r2SCAN meta-GGA predicts that Fe78B13Co9 glass (remark: a learned potential made the glass; some cells are partly ordered) has a phonon entropy at 300 K of 3.21 k_B per atom and a zero-point vibrational energy of 44.6 meV atom⁻¹.
r2SCAN meta-GGA predicts that cubic YMgAgGa [F-43m] has an energy above the convex hull of 50 meV atom⁻¹, an E_coh of 3.32 eV/atom, a D(EF) of 0.32 per eV per atom, a γ_band of 2.96 mJ/(mol K²) and a calculated density of 5.87 g/cm3.
r²SCAN+rVV10 predicts that tetragonal Sr2Ag4InBi3 [P-4m2] has an energy above the convex hull of 79 meV atom⁻¹, an E_coh of 3.06 eV/atom, a D(EF) of 0.24 per eV per atom, a γ_band of 5.8 mJ/(mol K²), a calculated density of 8.33 g/cm3 and a ΔHf (incl. SOC) of -0.367 eV/atom.
PBEsol+DMFT predicts that Fe2CoNi3 [P-3m1] has a linear specific heat coefficient γ of 106.38 mJ/(mol K²).
r2SCAN meta-GGA gives monoclinic Ag8Zn2Al [C2/m] an energy above the convex hull of 24 meV atom⁻¹, an E_coh of 2.71 eV/atom, a D(EF) of 0.25 per eV per atom, a γ_band of 6.5 mJ/(mol K²) and a calculated density of 9.37 g/cm3.
r2SCAN meta-GGA gives orthorhombic YPd6Au5 [Cmmm] an energy above the convex hull of 0.0 meV atom⁻¹, an E_coh of 4.21 eV/atom, a D(EF) of 0.25 per eV per atom, a γ_band of 7.2 mJ/(mol K²), a calculated density of 14.15 g/cm3 and a ΔHf (incl. SOC) of -0.394 eV/atom.
PBEsol+DMFT predicts that a (100) slab of tetragonal ScFeSi [P4/nmm] (film thickness 5.8 Å) has a linear specific heat coefficient γ of 13.788 mJ/(mol K²).
r²SCAN+rVV10, harmonic, at constant volume predicts that monoclinic Sr2Cu2ZrSe5 [C2/m] has a CV(298 K) from r2SCAN harmonic phonons of 240 J/(mol K).
r²SCAN, quasi-harmonic to first order, at constant pressure, with the electrons' part, if any predicts that tetragonal SrCu4Sn2 [I4/mcm] has a heat capacity at constant pressure at 300 K (r2SCAN) of 175.7 J/(mol K).
r2SCAN meta-GGA predicts that tetragonal Sc2MnSnC [P4/mmm] has an energy above the convex hull of 0.0 meV atom⁻¹, an E_coh of 5.10 eV/atom, a D(EF) of 0.18 per eV per atom, a γ_band of 2.10 mJ/(mol K²), a calculated density of 5.35 g/cm3 and a ΔHf (incl. SOC) of -0.673 eV/atom.
r2SCAN meta-GGA predicts that hexagonal Hf2TaZn6 [P6/mmm] has an energy above the convex hull of 66 meV atom⁻¹, an E_coh of 3.46 eV/atom, a D(EF) of 0.56 per eV per atom, a γ_band of 11.88 mJ/(mol K²), a calculated density of 10.76 g/cm3 and a ΔHf (incl. SOC) of -0.179 eV/atom.
r2SCAN meta-GGA gives Ba5Ru2O9Cl2 [P63/mmc] a CV,m at 50 K of 121 J/(mol K), a CV,m at 100 K of 227 J/(mol K), a CV,m at 200 K of 333 J/(mol K), a CV,m at 298 K of 382 J/(mol K), a CV,m at 600 K of 428 J/(mol K) and a CV,m at 1000 K of 441 J/(mol K).
r2SCAN meta-GGA predicts that Ca4PdSn8 [Pmm2] has an energy above the convex hull of 103 meV atom⁻¹, an E_coh of 3.45 eV/atom, a D(EF) of 0.50 per eV per atom, a γ_band of 15.3 mJ/(mol K²), a calculated density of 5.78 g/cm3 and a ΔHf (incl. SOC) of -0.487 eV/atom.
r2SCAN meta-GGA predicts that tetragonal Ni8Pt [I4/mmm] has an energy above the convex hull of 8 meV atom⁻¹, an E_coh of 4.80 eV/atom, a D(EF) of 1.19 per eV per atom, a γ_band of 25.20 mJ/(mol K²), a calculated density of 11.02 g/cm3 and a ΔHf (incl. SOC) of -0.030 eV/atom.
r2SCAN meta-GGA gives monoclinic RbLi2Ga2(BO3)3 [P2/c] a vib. entropy (50 K) of 29 J/(mol K), a vib. entropy (100 K) of 85 J/(mol K), a vib. entropy (200 K) of 196 J/(mol K), a vib. entropy (298 K) of 291 J/(mol K), a vib. entropy (600 K) of 513 J/(mol K) and a vib. entropy (1000 K) of 707 J/(mol K).
r2SCAN meta-GGA gives tetragonal Pd3As [I-4] an energy above the convex hull of 0.0 meV atom⁻¹, an E_coh of 4.16 eV/atom, a D(EF) of 0.38 per eV per atom, a γ_band of 3.60 mJ/(mol K²) and a calculated density of 10.69 g/cm3. Measurements on Pd3As (I-4) find a density of 10.88 g/cm³ (tetragonal, synthetic).
PBEsol+DMFT gives monoclinic PtCo2Cu3 [Pm] a linear specific heat coefficient γ of 97.08 mJ/(mol K²).
r2SCAN meta-GGA predicts that C36 ThMg2 has an energy above the convex hull of 3 meV atom⁻¹, an E_coh of 3.12 eV/atom, a D(EF) of 0.79 per eV per atom, a γ_band of 5.58 mJ/(mol K²), a calculated density of 5.96 g/cm3 and a ΔHf (incl. SOC) of -0.009 eV/atom. Experiment gives ThMg2 (phase not stated) a formation enthalpy of -7.5 kcal/mol (298 K).
PBEsol+DMFT predicts that Ta5NbC6 [P-62m] has a linear specific heat coefficient γ of 22.84 mJ/(mol K²).
r²SCAN+rVV10 predicts that monoclinic CdZnTeSe [Cc] has a CV,m at 50 K of 42.8 J/(mol K), a CV,m at 100 K of 74.4 J/(mol K), a CV,m at 200 K of 92.0 J/(mol K), a CV,m at 298 K of 96.0 J/(mol K), a CV,m at 600 K of 98.8 J/(mol K) and a CV,m at 1000 K of 99.6 J/(mol K).
r2SCAN meta-GGA gives tetragonal CuAlAsO [P4/nmm] an energy above the convex hull of 416 meV atom⁻¹, an E_coh of 4.37 eV/atom, a D(EF) of 0.18 per eV per atom, a γ_band of 1.72 mJ/(mol K²) and a calculated density of 5.57 g/cm3.
r2SCAN meta-GGA gives monoclinic Ag3In2GaO6 [C2/m] a mean linear thermal expansivity at 300 K of 6.463 ppm/K, a thermodynamic Grüneisen parameter γth at 300 K of 1.048, a constant-pressure heat capacity at 300 K of 245.3 J/(mol K) and a third-law entropy at 298.15 K of 297.8 J/(mol K).
r2SCAN meta-GGA gives elpasolite K2LiAlF6 a CV,m at 50 K of 32 J/(mol K), a CV,m at 100 K of 98 J/(mol K), a CV,m at 200 K of 176 J/(mol K), a CV,m at 298 K of 209 J/(mol K), a CV,m at 600 K of 238 J/(mol K) and a CV,m at 1000 K of 245 J/(mol K).
PBEsol+DMFT predicts that orthorhombic LuCoC2 [Amm2] has a linear specific heat coefficient γ of 5.056 mJ/(mol K²). Measurements on LuCoC2 (Amm2) find a Sommerfeld coefficient of 5.92 mJ/(mol K²) (from 1.7 to 7.7 K, from the heat capacity, on a single crystal).